Iron's electron affinity is 15 kJ/mol.

The measured electron affinity of sodium is 53 kJ/mol.